compound; space group; system; functional; computed band gap E_g [eV]; experimental value
intermetallic TiNb4; C2/m, monoclinic; -; HSEsol; 0.00; -
CrAsSe3; C2/m, monoclinic; -; HSE06; 0.55; -
ordered Ba2SrAl0.5Ga0.5O; I4/mmm, tetragonal; -; HISS; 0.00; -
rubidium sodium silver antimonide RbNa2Ag3Sb2; R-3m, rhombohedral; -; HSE06; 0.98; -
Sr2Mo2O5N; Pmmm; -; r²SCAN+U; 0.00; -
Si2SeS3; Cm; -; HSE06; 3.49; -
Cs2Li3AlO4; Ibam; -; HSE06; 5.70; -
calcium lanthanum silicide Ca2La5Si2; Cmce, orthorhombic; -; r²SCAN; 0.00; -
C20H8CoN6S8; P-1; -; HSE06; 1.19; -
intermetallic Sc12Ni5Al; Immm, orthorhombic; -; r²SCAN; 0.00; -
Ca7AgGe7(PF6)F42; R3, rhombohedral; -; HSE06; 5.08; -
manganese cobalt aluminum boride Mn2CoAl2B2; Cmmm, orthorhombic; -; r²SCAN; 0.00; -
tetragonal barium tungstate; -; biaxial ε_∥ = -1%, (001) plane; HSE06; 6.35; -
K8Ag2MoS8; Cc; -; HSE06; 1.57; -
bismuth iron oxide Bi3FeO6; Cmc21, orthorhombic; -; HSE06; 3.07; -
SbSiTe3; R-3, rhombohedral; -; GW (G0W0@r²SCAN); 1.02; band gap = 0.6 eV (powder, optical absorption edge)
Ag3SbSe3; R3c, rhombohedral; -; r²SCAN+rVV10; 0.69; -
Ba2Sr2Y2Cu6O13; Fmm2, orthorhombic; -; HSE06; 2.13; -
Cs3Ag2Cl2F5; I4/mmm; -; r²SCAN; 0.00; -
Sr2ZnScO5; Cmc21; -; r²SCAN; 0.00; -
intermetallic Hf2Ni2Ag; P4/mbm, tetragonal; -; r²SCAN; 0.00; -
rubidium iron fluoride RbFeF6; R-3m, rhombohedral; ferromagnetic alignment; r²SCANh; 3.09; -
plutonium aluminum germanide Pu2Al3Ge; R-3m, rhombohedral; -; r²SCAN; 0.00; -
CaPtSiGe2; I4mm, tetragonal; biaxial ε_∥ = -1.2%, (110) plane; SCAN+rVV10; 0.00; -
C10H11BrN4; P-1; -; HSE06; 4.31; -
barium pyrovanadate; P-1, triclinic; -; HSE06; 4.47; -
intermetallic V3Ru2; P4/mmm, tetragonal; -; r²SCAN; 0.00; -
nickel gallium aluminum silicide Ni6Ga4AlSi; I4/mmm, tetragonal; -; rMS-RPBEl; 0.00; -
intermetallic Zr5CdPb3; P63/mcm, hexagonal; biaxial ε_∥ = +1%, (0001) plane; HSEsol; 0.00; -
Bi2WO6; C2/m; -1.5% uniaxial strain along [010]; B1WC; 3.10; -
strontium yttrium silver sulfide Sr2YAg5S6; C2/m, monoclinic; -; GW (G0W0@r²SCAN); 2.46; -
Be2Pb3S3Se2; R-3m; -; HISS; 0.00; -